Simulation summary

| Compound | Symmetry | Case | measured | Method | Remark | Result |
|---|---|---|---|---|---|---|
| FeF3 | Cmcm, #63 | - | FeF3 (R-3c): density 3.52 g/cm³ (293 K) | r²SCAN+U | - | density 3.51 g/cm^3; formation energy with respect to competing phases 165 meV per atom |
| monoclinic HfO2 | P21/c | C on O's site next to Lu on Hf's site | - | PBE0 | the host may rearrange around C_O–Lu_Hf(+5); C_O–Lu_Hf(+5) may not be converged | trap level E_t − E_v (5+/3+) 2.65 eV |
| C2/m Nb6C5(11-1) on Ibam Ti6Ge5(110) | - | - | - | r²SCAN+rVV10 | - | separation work 3.76 J/m²; minimum atom–atom distance between film and substrate 2.00 Å; work function of Nb6C5 minus that of Ti6Ge5 -0.20 eV |
| SnGa2SrO6 | R-3, #148 | - | - | r²SCAN | - | K/μ 2.04; v_l 5.97 km/s; transverse sound velocity 3.25 km/s; Debye sound velocity v_D 3.63 km/s; Debye temp. 449 K; minimum lattice thermal conductivity 1.2 W/m·K |
| MnSiO3 | Pbcn | at 600 K | - | r²SCAN+U | - | heat-carrier mean free path (median) 0.83 nm; κ-weighted median phonon speed 2.3 km/s; median relaxation time of heat-carrying phonons 0.35 ps |
| AuTe2I | Pmma | holes | - | HSE06 + SOC | - | Seebeck coefficient at 900 K and a carrier concentration of 1e+18 cm⁻³ 18 uV/K; Seebeck coefficient at 900 K and a carrier concentration of 1e+19 cm⁻³ 20 uV/K; Seebeck coefficient at 900 K and a carrier concentration of 1e+20 cm⁻³ 38 uV/K; Seebeck coefficient at 900 K and a carrier concentration of 1e+21 cm⁻³ 49 uV/K |
| NbRuGe | Ima2 | 99Ru Mössbauer spectrum | - | r²SCAN | - | site-averaged isomer shift δ_IS (rel. to Ru metal) -0.34 mm/s |
| Ba2MgSi2O7 | P-421m | - | Ba2MgSi2O7 (C2/c): bulk modulus 85 GPa (high-pressure synchrotron X-ray diffraction) | r²SCAN | - | K_0 90 GPa |
| MoTaNb4 | P-3m1, #164 | - | - | PBEsol | - | K_0 200 GPa |
| cubic Mg2Ge(111) on a trigonal BaMg2P2(0001) substrate | - | - | - | r²SCAN+rVV10 | - | separation work 1.66 J/m²; minimum atom–atom distance between film and substrate 2.61 Å; interface dipole potential step ΔV 0.0845 eV |
| Ni2AmGeP | I4mm, #107 | - | - | r²SCAN | - | magnetic moment per atom 0.0 μB per atom |
| Zr2GeAsSeS | P-4m2 | - | - | LDA | - | magnetic moment per atom 0.0 μB per atom |
| orthorhombic RuB2 | - | +1% (100) biaxial strain, out-of-plane dimension fixed | - | HISS | - | minimum optical phonon frequency ω_min at the Γ point (imaginary modes negative) 166.8 cm-1 |
| Al3Dy2Si2 | C2/m, #12 | - | - | r²SCAN | - | shear modulus G 72 GPa; E-modulus 173 GPa |
| Nb2W3Mo2 | R-3m | (0001) surface, ending in Nb over W | - | r²SCAN | - | vacuum work function 3.4 eV |
| RbKIn2Cl4 | P2/m | - | - | r²SCAN+rVV10 | - | mean atomic volume 32 Å3/atom |
| BaSi2O5 | C2/c, #15 | for T = 300 K | - | r²SCAN | - | frequency ω at which the normalized cumulative κ_L reaches 90% 614 cm-1 |
| MgAg3F7 | C2/m, #12 | - | - | r²SCAN | - | shear modulus G 20.2 GPa; E-modulus 54.8 GPa; negative ratio of transverse to axial strain 0.35; density 5.44 g/cm^3; modulus of hydrostatic compression 54.9 GPa; universal anisotropy index A^U 1.3 |
| Zn3Ni2Ca | P6/mmm, #191 | - | - | r²SCAN+rVV10 | - | density 6.45 g/cm^3; formation energy with respect to competing phases -32 meV per atom; atomization energy per atom 3.15 eV atom⁻¹; total DOS at the Fermi energy 0.50 per eV per atom |
| Re4TiSc | F-43m, #216 | at the lattice parameters of ScTiMn4 | - | r²SCAN | - | DOS within ~0.2 eV of E_F 0.758 states/eV per atom |
| PaNa3Ge2Se6 | C2/m, #12 | - | - | HSE06 | - | calculated min. direct gap 2.08 eV; calculated electronic band gap E_g with SOC included 1.88 eV; calculated lowest direct energy gap with spin–orbit effects 1.94 eV |
| BaAl | I4/mmm | - | - | LDA+SOC | - | DOS within ~0.2 eV of E_F 0.855 states/eV per atom |
| CaBa2TeO6 | Fm-3m, #225 | potassium substitutional on barium | - | r²SCAN with HSE06 band edges | further charges may be stable | acceptor ionization energy (0/-) 0.82 eV; trap depth E_c − E_t (0/-) 4.40 eV |
| ZrAs2Se | P4mm, #99 | - | - | r²SCAN+rVV10 | - | electric field gradient V_zz at Zr 6.48 ×10²¹ V/m²; quadrupole asymmetry parameter for zirconium 0.01; Zr quadrupolar coupling constant C_Q (absolute value) 27.6 MHz; position of the highest-frequency peak in the zirconium NQR spectrum 8.27 MHz; electric field gradient V_zz at As -24.7 ×10²¹ V/m²; quadrupole asymmetry parameter for arsenic 0.01 |